Computed values

ZrO in P4/nmm, #129 by r²SCAN-L => volume 12.9 Å³ per atom [experiment: ZrO (Fm-3m): volume 12.33 Å³/atom (diffraction)]
CsPtCuH6 in P312 by r2SCAN => volume 13.7 Å³ per atom